Calculated properties

Ca3As2 (calcium arsenide) (space group #164) was studied in GGA-PBEsol (remark: without LO-TO splitting), where its highest Γ-point phonon frequency equals 220 cm-1.

AcScSeO6 (space group #149) (in the AcScTeO6 lattice) was studied in r2SCAN+D3(BJ) (remark: without LO-TO splitting), where its highest Γ-point phonon frequency equals 654 cm-1.

Within r²SCAN, tetragonal BaNi2As2 (space group #139) (remark: without LO-TO splitting) is found to have a highest Γ-point phonon frequency of 244 cm-1. As measured, it has a highest zone-centre phonon of 235.2 cm⁻¹ (tetragonal ThCr2Si2-type, single crystal, 300 K, polarised Raman scattering).

Sr2Ru4Si2AsP (space group Amm2) was studied in GGA-PBEsol (remark: without LO-TO splitting), where its highest Γ-point phonon frequency equals 398 cm-1.

Within GGA-PBEsol, AgHg2GaS4 (space group #121) (+1% biaxial strain parallel to (001)) (remark: without LO-TO splitting) is found to have a highest Γ-point phonon frequency of 327 cm-1.

WTi2MoC4 (space group #160) was studied in MACE-MPA-0 (machine-learned potential) (remark: without LO-TO splitting), where its highest Γ-point phonon frequency equals 677 cm-1.

NH4Sn(HPO4)F (space group #62) was studied in r2SCAN+rVV10 (remark: has imaginary modes; without LO-TO splitting), where its highest Γ-point phonon frequency equals 3437 cm-1.

WAl3 (space group Pm-3m) (on the lattice of TiAl3) was studied in vdW-DF3-opt2 (remark: without LO-TO splitting), where its highest Γ-point phonon frequency equals 329 cm-1.

CaFe2SiP (space group #107) was studied in r²SCAN (remark: without LO-TO splitting), where its highest Γ-point phonon frequency equals 428 cm-1.

BSi2P (space group I-42d) (at 2 GPa) was studied in PET-MAD-S 1.6 (machine-learned potential) (remark: without LO-TO splitting), where its highest Γ-point phonon frequency equals 763 cm-1.

Na2Be2Si3O9 (space group #62) was studied in r²SCAN (remark: without LO-TO splitting), where its highest Γ-point phonon frequency equals 1176 cm-1.

Within r2SCAN+D3(BJ), 3R-WS2 (space group R3m) (+2.4% uniaxial strain along [1-100]) (remark: without LO-TO splitting) is found to have a highest Γ-point phonon frequency of 434 cm-1. When WS2 (P63/mmc) is measured, the highest zone-centre phonon is 438 cm⁻¹ (at 300 K, by infrared reflectance, on a pressed pellet).

SrZnSi (space group #194) was studied in PET-OMat-S (machine-learned potential) (remark: without LO-TO splitting), where its highest Γ-point phonon frequency equals 282 cm-1.

Within GGA-PBEsol, V4SnN2O (space group P-6m2) (remark: without LO-TO splitting) is found to have a highest Γ-point phonon frequency of 657 cm-1.

Within GGA-PBEsol, W3Ru4Ti (space group #139) (remark: without LO-TO splitting) is found to have a highest Γ-point phonon frequency of 302 cm-1.

Within GGA-PBEsol, Pd2Co3In3 (space group #189) (remark: without LO-TO splitting) is found to have a highest Γ-point phonon frequency of 291 cm-1.

Within GGA-PBEsol, double perovskite Ba2MgUO6 (remark: without LO-TO splitting) is found to have a highest Γ-point phonon frequency of 748 cm-1. Measurements on it find a highest zone-centre phonon of 753 cm⁻¹ (powder, Raman).

Within HSE, Ga4AlBN6 (space group R3) (at 4 GPa) (remark: without LO-TO splitting) is found to have a highest Γ-point phonon frequency of 826 cm-1.

Within PET-OMAD-S+D3(BJ) (machine-learned potential), beta-platinum dioxide (remark: without LO-TO splitting) is found to have a highest Γ-point phonon frequency of 698 cm-1. In experiments on PtO2 (α, P-3m1), the highest zone-centre phonon is 560 cm⁻¹ (Eg, highest of Raman-active modes only, Raman scattering).

NaHF2 (sodium bifluoride) (space group #166) was studied in r²SCAN (remark: without LO-TO splitting), where its highest Γ-point phonon frequency equals 1425 cm-1. In the lab, it shows a highest zone-centre phonon of 1500 cm⁻¹ (A2u, HF2 asymmetric stretch, broad band, vibrational and neutron spectroscopy).

B6As5Sb (space group Cm) was studied in PET-OMAD-S (machine-learned potential) (remark: without LO-TO splitting), where its highest Γ-point phonon frequency equals 711 cm-1.

Within r2SCANh, Ag2MgGeSe4 (space group #7) (remark: without LO-TO splitting) is found to have a highest Γ-point phonon frequency of 295 cm-1.

Hf(SO4)2 (space group Pnma) was studied in r²SCAN (remark: without LO-TO splitting), where its highest Γ-point phonon frequency equals 1363 cm-1.

Within MACE-MPA-0 (machine-learned potential), RbAgS (space group P-6m2) (remark: without LO-TO splitting) is found to have a highest Γ-point phonon frequency of 167 cm-1.

Au2AsPS8 (space group #5) was studied in r2SCAN+D3(BJ) (remark: without LO-TO splitting), where its highest Γ-point phonon frequency equals 550 cm-1.

BN (boron nitride) (space group #216) (shear strain of +0.75% between the [110] and [001] directions) was studied in HSE (remark: without LO-TO splitting), where its highest Γ-point phonon frequency equals 1093 cm-1. In experiments on unstrained BN (zinc blende (cubic), F-43m), the highest zone-centre phonon is 1056 cm⁻¹ (Raman scattering).

SO2 (sulfur dioxide) (space group #1) (at 1 GPa) was studied in rVV10 (remark: without LO-TO splitting), where its highest Γ-point phonon frequency equals 1211 cm-1. Experimentally, SO2 (Aea2) at ambient pressure has a highest zone-centre phonon of 1322 cm⁻¹ (infrared absorption).

LaCdGa2Al (space group I-4m2) was studied in HSE (remark: without LO-TO splitting), where its highest Γ-point phonon frequency equals 244 cm-1.

Within GGA-PBEsol, Eu2Cu2SiGe (space group #187) (in the Ca2Cu2SiGe lattice) (remark: without LO-TO splitting) is found to have a highest Γ-point phonon frequency of 311 cm-1.

Within GGA-PBEsol, CsMgI3 (cesium magnesium iodide) (space group #194) (remark: without LO-TO splitting) is found to have a highest Γ-point phonon frequency of 273 cm-1.

Within r²SCAN, PbSnO3 (lead metastannate) (space group #148) (at 9 GPa) (remark: without LO-TO splitting) is found to have a highest Γ-point phonon frequency of 663 cm-1.

Within r²SCAN, BaCaTa2O7 (space group Immm) (remark: without LO-TO splitting) is found to have a highest Γ-point phonon frequency of 862 cm-1.